{"formula": "CaIrSi₃", "sg": "I4mm, No. 107", "case": "spin-orbit: if heavy", "xc": "Eliashberg theory (on r2SCAN's linear response, with PBEsol's spin-orbit correction)", "superconducting temperature by isotropic Eliashberg theory [K]": 3.6, "superconducting temperature by anisotropic Eliashberg theory in r2SCAN, with any correction for spin-orbit coupling [K]": 4.0, "electron-phonon coupling λ": 0.62, "logarithmic mean energy of the phonons that couple in r2SCAN, with any correction for spin-orbit coupling [meV]": 20.0, "Sommerfeld coefficient γ in r2SCAN, with any correction for spin-orbit coupling [mJ/(mol K²)]": 7.14, "London penetration depth without defects in r2SCAN, with any correction for spin-orbit coupling [nm]": 58, "experimental value": "superconducting temperature 3.6 K (from the specific heat's onset, on a multiphase polycrystal), electron–phonon coupling constant 0.56 (noncentrosymmetric tetragonal, CeIrSi3 structure type, single crystal, by McMillan's formula, specific heat with McMillan inversion), Sommerfeld coefficient 6.6 mJ/(mol K²) (from 0.35 to 5 K, by heat capacity, on single crystals)"}